First-principles data

| Crystal | Space group | System | measured | Theory | Result |
|---|---|---|---|---|---|
| rocksalt scandium arsenide (ScAs) | Fm$\bar{3}$m | at 5 GPa | - | PET-OMAD-S (machine-learned potential) | average linear thermal expansion coefficient at 300 K 9.740 ppm/K; mean Gruneisen parameter ⟨γ⟩ (300 K) 1.483; isobaric heat capacity at 300 K 46.46 J/(mol K); S_298.15 56.60 J/(mol K) |
| Gd$_4$O$_5$Se | P$\bar{3}$m1 | - | - | a learned potential, harmonic, on a structure that the potential relaxed and DFT didn't | first phononic band gap edge ratio from a machine-learned interatomic potential (upper/lower, 1 when there is no gap) 1; E$_{ZP}$ (ML potential) 49.0 meV atom⁻¹; MLIP vibrational entropy S$_{vib}$ at 298 K 258 J/(mol K) |
| MoCoMg$_2$O$_6$ | R3 | - | - | PBEsol, harmonic, at constant volume | constant-volume heat capacity at 298 K (PBEsol, harmonic approximation) 193 J/(mol K) |
| silver bismuth disulfide (AgBiS$_2$) | C2 | - | - | PET-MAD, harmonic, at constant volume, on a structure that the potential relaxed and DFT didn't | harmonic vibrational heat capacity at T = 298 K using a machine-learning force field (MLFF) 95.6 J/(mol K) |
| Y2O3 | R-3c | - | Y2O3 (Ia-3): heat capacity 102 J/(mol K) (298 K) | PBEsol, harmonic, at constant volume | constant-volume heat capacity at 298 K (PBEsol, harmonic approximation) 102.0 J/(mol K) |
| TiLa$_3$Sb$_5$ | P6$_3$/mcm | - | heat capacity 224 J/(mol K) (single crystal, 300 K, relaxation calorimetry) | PBEsol, quasi-harmonic to first order, at constant pressure, with the electrons' part, if any | heat capacity at constant pressure at 300 K by PBEsol 224.1 J/(mol K) |
| Ti$_2$O$_5$C$_2$N$_2$ | P$\bar{1}$ | - | - | PBEsol, harmonic, at constant volume | constant-volume heat capacity at 298 K (PBEsol, harmonic approximation) 197 J/(mol K) |
| MgPr$_2$Ge$_2$ | P4/mbm | - | - | PBEsol, quasi-harmonic to first order, at constant pressure, with the electrons' part, if any | heat capacity at constant pressure at 300 K by PBEsol 123.0 J/(mol K) |
| sodium azide (NaN$_3$) | I4/mcm | element: Na | NaN3 (R-3m): standard entropy 96.9 J/(mol K) (298.15 K) | PBEsol, harmonic | ratio of upper to lower edge frequency of the lowest phonon band gap (PBEsol, 1 if no gap) 2.26; zero-point vibrational energy calculated with PBEsol 93.5 meV atom⁻¹; harmonic lattice entropy at 298 K from PBEsol phonons 95.6 J/(mol K); normalized first moment of the Na partial phonon DOS (PBEsol) 139 1/cm; mean force constant of Na (PBEsol) 29 N/m; single-axis r.m.s. vibration amplitude of sodium at 0 K calculated with the PBEsol functional 0.0763 Å |
| antiperovskite Ca3NBi | Pm-3m | - | - | PBEsol | lowest optical-branch frequency at the BZ center (negative for an imaginary mode) 100.4 1/cm; average linear thermal expansion coefficient at 300 K 13.14 ppm/K; mean Gruneisen parameter ⟨γ⟩ (300 K) 1.399; isobaric heat capacity at 300 K 116.00 J/(mol K); S_298.15 158.95 J/(mol K) |
| PbCs$_2$F$_4$ | Aea2 | - | - | a learned potential, harmonic, on a structure that the potential relaxed and DFT didn't | first phononic band gap edge ratio from a machine-learned interatomic potential (upper/lower, 1 when there is no gap) 1; E$_{ZP}$ (ML potential) 24.0 meV atom⁻¹; MLIP vibrational entropy S$_{vib}$ at 298 K 307.3 J/(mol K) |
| InAlN$_2$ | Cm | - | - | PBEsol | average linear thermal expansion coefficient at 300 K 3.387 ppm/K; mean Gruneisen parameter ⟨γ⟩ (300 K) 0.728; isobaric heat capacity at 300 K 70.96 J/(mol K); S_298.15 66.96 J/(mol K) |
| Ba3Tb3B5O15 | P63mc | - | - | a learned potential, quasi-harmonic to first order, at constant pressure, on a structure that the potential relaxed and DFT didn't | constant-pressure heat capacity at 300 K from a machine-learning potential 447 J/(mol K) |
| Ru$_3$La$_2$Si$_5$ | Ibam | - | - | a learned potential, quasi-harmonic to first order, at constant pressure, on a structure that the potential relaxed and DFT didn't | constant-pressure heat capacity at 300 K from a machine-learning potential 227 J/(mol K) |
| HfPd2 | I4/mmm | - | - | PBEsol | lowest optical-branch frequency at the BZ center (negative for an imaginary mode) 136.3 1/cm; average linear thermal expansion coefficient at 300 K 9.925 ppm/K; in-plane (⊥ c) coefficient of linear thermal expansion at 300 K 9.210 ppm/K; linear expansion coefficient α$_{∥c}$ at 300 K 11.36 ppm/K; mean Gruneisen parameter ⟨γ⟩ (300 K) 2.166; isobaric heat capacity at 300 K 75.15 J/(mol K) |
| rocksalt barium sulphide (BaS) | Fm$\bar{3}$m | - | linear thermal expansion coefficient 12 10⁻⁶/K (cubic, 298 to 1273 K), heat capacity 11.8 cal/(mol K) (293 K), standard entropy 78.2 J/(mol K) (298.15 K, evaluated compilation) | PBE | average linear thermal expansion coefficient at 300 K 14.82 ppm/K; mean Gruneisen parameter ⟨γ⟩ (300 K) 1.554; isobaric heat capacity at 300 K 49.18 J/(mol K); S_298.15 80.66 J/(mol K) |
| chalcopyrite LiGaTe2 | I-42d | - | linear thermal expansion coefficient 9.8 10⁻⁶/K (chalcopyrite, 303 to 563 K, variable-temperature powder XRD) | PBEsol | average linear thermal expansion coefficient at 300 K 9.335 ppm/K; mean Gruneisen parameter ⟨γ⟩ (300 K) 0.628; isobaric heat capacity at 300 K 93.48 J/(mol K); S_298.15 154.04 J/(mol K) |
| 3R-copper indium oxide (CuInO2) | - | - | - | PBEsol | lowest optical-branch frequency at the BZ center (negative for an imaginary mode) 125.0 1/cm; average linear thermal expansion coefficient at 300 K 4.222 ppm/K; in-plane (⊥ c) coefficient of linear thermal expansion at 300 K 5.193 ppm/K; linear expansion coefficient α$_{∥c}$ at 300 K 2.281 ppm/K; mean Gruneisen parameter ⟨γ⟩ (300 K) 0.654; isobaric heat capacity at 300 K 80.88 J/(mol K) |
| Pb | Fm-3m | - | linear thermal expansion coefficient 29.3 10⁻⁶/K (sheet and pipe), Grüneisen parameter 2.6 (high-temperature harmonic limit, corrected to fixed volume, thermal expansion and bulk modulus), heat capacity 26.7 J/(mol K), standard entropy 64.81 J/(mol K) (298.15 K) | PET-OMAD-S (machine-learned potential) | average linear thermal expansion coefficient at 300 K 31.65 ppm/K; mean Gruneisen parameter ⟨γ⟩ (300 K) 2.692; isobaric heat capacity at 300 K 26.75 J/(mol K); S_298.15 65.15 J/(mol K) |
| SrRhN | P42/mmc | element: N | - | PET-MAD, harmonic (on a structure that the potential relaxed and DFT didn't) | first phononic band gap edge ratio from a machine-learned interatomic potential (upper/lower, 1 when there is no gap) 1.08; E$_{ZP}$ (ML potential) 50.9 meV atom⁻¹; MLIP vibrational entropy S$_{vib}$ at 298 K 87.9 J/(mol K); harmonic vibrational heat capacity at T = 298 K using a machine-learning force field (MLFF) 62.4 J/(mol K); centroid of the N partial VDOS from a machine-learned force field (MLFF) 538 1/cm; rms displacement of N along one axis at 298 K from a machine-learned potential 0.089 Å |
| Fe2IrSi | F-43m | - | - | a learned potential, harmonic, at constant volume, on a structure that the potential relaxed and DFT didn't | harmonic vibrational heat capacity at T = 298 K using a machine-learning force field (MLFF) 90.4 J/(mol K) |
| ferroelectric LN (LiNbO3) | R3c | - | linear thermal expansion coefficient 10 10⁻⁶/K (273 to 673 K, mean linear coefficient), heat capacity 88.5 J/(mol K) (single crystal), standard entropy 85.4 J/(mol K) (hexagonal, 298 K) | PET-OMAD-S (machine-learned potential) | lowest optical-branch frequency at the BZ center (negative for an imaginary mode) 155.0 1/cm; average linear thermal expansion coefficient at 300 K 11.02 ppm/K; mean Gruneisen parameter ⟨γ⟩ (300 K) 1.208; isobaric heat capacity at 300 K 97.00 J/(mol K); S_298.15 88.85 J/(mol K) |
| Fe$_2$LuB$_6$ | Immm | - | - | a learned potential, quasi-harmonic to first order, at constant pressure, on a structure that the potential relaxed and DFT didn't | constant-pressure heat capacity at 300 K from a machine-learning potential 147.6 J/(mol K) |
| CuNaSe | P6$_3$/mmc | - | - | a learned potential, quasi-harmonic to first order, at constant pressure, on a structure that the potential relaxed and DFT didn't | constant-pressure heat capacity at 300 K from a machine-learning potential 73.8 J/(mol K) |
| alpha′-InAg$_3$ | - | at 7.5 GPa | InAg3 (alloy, P63/mmc) at ambient pressure: linear thermal expansion coefficient 18.63 10⁻⁶/K (343 to 523 K, thermomechanical analysis) | PET-OMAD-S (machine-learned potential) | lowest optical-branch frequency at the BZ center (negative for an imaginary mode) 112.8 1/cm; average linear thermal expansion coefficient at 300 K 14.98 ppm/K; mean Gruneisen parameter ⟨γ⟩ (300 K) 2.577; isobaric heat capacity at 300 K 100.28 J/(mol K); S_298.15 165.08 J/(mol K) |
| BeAu | Pm-3m | - | - | PBEsol | average linear thermal expansion coefficient at 300 K 16.31 ppm/K; mean Gruneisen parameter ⟨γ⟩ (300 K) 2.729; isobaric heat capacity at 300 K 47.26 J/(mol K); S_298.15 69.42 J/(mol K) |
| ErGeNbO6 | P312 | - | - | PET-OMat, quasi-harmonic to first order, at constant pressure, on a structure that the potential relaxed and DFT didn't | constant-pressure heat capacity at 300 K from a machine-learning potential 174.6 J/(mol K) |
| lanthanum oxide hydroxide (LaO(OH)) | P2$_1$ | - | - | PBEsol, harmonic | ratio of upper to lower edge frequency of the lowest phonon band gap (PBEsol, 1 if no gap) 1.15; zero-point vibrational energy calculated with PBEsol 112.4 meV atom⁻¹; harmonic lattice entropy at 298 K from PBEsol phonons 77.6 J/(mol K) |
| B1 calcium selenide (CaSe) | - | - | heat capacity 11.5 cal/(mol K) (298.15 K), standard entropy 67 J/(mol K) (B1, 298.15 K) | PBE | average linear thermal expansion coefficient at 300 K 15.82 ppm/K; mean Gruneisen parameter ⟨γ⟩ (300 K) 1.518; isobaric heat capacity at 300 K 48.80 J/(mol K); S_298.15 71.92 J/(mol K) |
| zincblende zinc(II) selenide (ZnSe) | F$\bar{4}$3m | at 3 GPa | ZnSe (F-43m) at ambient pressure: linear thermal expansion coefficient 7.8 10⁻⁶/K (300 K, handbook value), Grüneisen parameter 0.75 (high-temperature value, thermal expansion), heat capacity 49 J/(mol K) (polycrystal, CVD), standard entropy 16.8 cal/(mol K) (298 K) | PBE | average linear thermal expansion coefficient at 300 K 5.935 ppm/K; mean Gruneisen parameter ⟨γ⟩ (300 K) 0.719; isobaric heat capacity at 300 K 47.40 J/(mol K); S_298.15 72.60 J/(mol K) |
| Os$_2$NaP$_2$ | I4/mmm | element: Os | - | PBEsol, harmonic | ratio of upper to lower edge frequency of the lowest phonon band gap (PBEsol, 1 if no gap) 1.21; zero-point vibrational energy calculated with PBEsol 44.0 meV atom⁻¹; harmonic lattice entropy at 298 K from PBEsol phonons 135.0 J/(mol K); constant-volume heat capacity at 298 K (PBEsol, harmonic approximation) 110.0 J/(mol K); normalized first moment of the Os partial phonon DOS (PBEsol) 143 1/cm; single-axis r.m.s. vibration amplitude of osmium at 298 K calculated with the PBEsol functional 0.062 Å |
| ZnMgBeTe$_3$ | P3m1 | - | - | PET-OMAD-S (machine-learned potential) | S_298.15 216.12 J/(mol K) |